Computed values

Task: estimate the r²SCAN result for monoclinic KGaP4O12 (C2/m, monoclinic).
Answer: volume 14.5 Å³ per atom
When KGaP4O12 (C2/m) is measured, the volume is 14.46 Å³/atom (diffraction).

Q: What does r2SCAN+U give for monoclinic Mn3Fe2O8 (C2/m, monoclinic)?
A: The hole mass (normal to the ab plane) is 1.4 m_e, the hole mass (along b) is 4.5 m_e and the hole mass (along a) is 16 m_e.

Q: What does r²SCAN give for non-crystalline Fe68Ni14Si2B16 (at.%) (remark: a learned potential made the glass; this method failed its lab check)?
A: The vibrational thermal conductivity at 300 K is 0.97 W/(m K).

Q: What does GGA-PBEsol give for tetragonal LiTaGa2 (P4/mmm, tetragonal)?
A: The net magnetic moment is 0.00 μB per atom.

Task: estimate the r2SCAN+rVV10 result for hexagonal WMoTe2S2 (P-6m2, hexagonal).
Answer: rms displacement at 298 K (S, c) 0.073 Å and rms displacement at 298 K (S, perpendicular to c) 0.077 Å

Task: estimate the r2SCAN+rVV10 result for hexagonal WMoSe3S (P-6m2, hexagonal).
Answer: rms displacement at 298 K (W, c) 0.064 Å, rms displacement at 298 K (W, perpendicular to c) 0.063 Å, rms displacement at 298 K (Mo, c) 0.065 Å, rms displacement at 298 K (Mo, perpendicular to c) 0.065 Å, rms displacement at 298 K (Se, c) 0.070 Å and rms displacement at 298 K (Se, perpendicular to c) 0.074 Å

Task: estimate the HSE result for monoclinic LiPbLaSe3 (P21/m, monoclinic).
Answer: theoretical least direct gap 2.31 eV, theoretical band gap with spin-orbit coupling 2.07 eV and theoretical least direct gap with spin-orbit coupling 2.12 eV

Q: What does LDA give for rhombohedral Ta2MoN3 (R32, rhombohedral)?
A: The density of states within about 0.2 eV of the Fermi level is 0.391 states/eV per atom.

Q: What does r2SCAN+U give for monoclinic CrSiO3 (C2/c, monoclinic)?
A: The hole mass (along b) is 4.8 m_e and the hole mass (along a) is 4.9 m_e.

Q: What does r2SCAN+rVV10 give for Sr2ZnBi2 (Pbcm)?
A: The hole mass (along b) is 0.070 m_e, the hole mass (along a) is 0.37 m_e and the hole mass (along c) is 0.59 m_e.

Q: What does r2SCAN+rVV10 give for monoclinic Ni2IrPt2 (C2/m, monoclinic)?
A: The net magnetic moment is 0.56 μB per atom.

Q: What does r2SCAN+U give for orthorhombic Ba3Cr2TaO9 (Ama2, orthorhombic)?
A: The electrons per atom (filled shells, Ba 5p) is 5.9, the band centre from the valence band top (filled shells, Ba 5p) is -11.22 eV, the electrons per atom (filled shells, Cr 3d) is 4.0, the band centre from the valence band top (filled shells, Cr 3d) is -2.67 eV, the electrons per atom (filled shells, Ta 5d) is 2.5 and the band centre from the valence band top (filled shells, Ta 5d) is -4.46 eV.